Calculated properties

At the r2SCAN+rVV10 level, Ba3 Ge3 H2 in C2/m shows a volume per atom of 28.0 Å³/atom.

At the r²SCAN level, C2 In3 Y7 in Cmmm shows a volume per atom of 24.3 Å³/atom.

At the r²SCAN level, Ba2 Cu1 O6 Ru1 in I4/mmm shows a volume per atom of 13.1 Å³/atom.

At the HSE level, BaCu2AsF in R-3m shows a volume per atom of 18.8 Å³/atom.

According to r²SCAN, Li1 Lu1 Mo2 O8 in I-4 has a volume per atom of 11.8 Å³/atom.

At the HSE level, potassium monoferrite in P3₁21 shows a volume per atom of 15.9 Å³/atom. As measured, KFeO2 (Pbca) has a volume of 15.55 Å³/atom (diffraction).

According to r2SCAN+rVV10, InSI in Pmmn has a volume per atom of 30.8 Å³/atom.

According to HSE, ScHfAsS2 in Fddd has a volume per atom of 21.9 Å³/atom.

At the PBE0 level, CsMgF3 in Pm-3m shows a volume per atom of 14.9 Å³/atom.

At the GGA-PBEsol level, body-centered cubic elemental lithium ((001)-plane biaxial strain: -3%) shows a volume per atom of 20.2 Å³/atom. Experimentally, unstrained Li (Im-3m) has a volume of 21.63 Å³/atom (293 K, diffraction).

At the GGA-PBEsol level, B1 barium monosulfide shows a volume per atom of 32.0 Å³/atom. In experiments on BaS (Fm-3m), the volume is 32.58 Å³/atom (diffraction).

According to PW91, α-titanium in P6₃/mmc has a volume per atom of 17.2 Å³/atom. When it is measured, the volume is 17.64 Å³/atom (diffraction).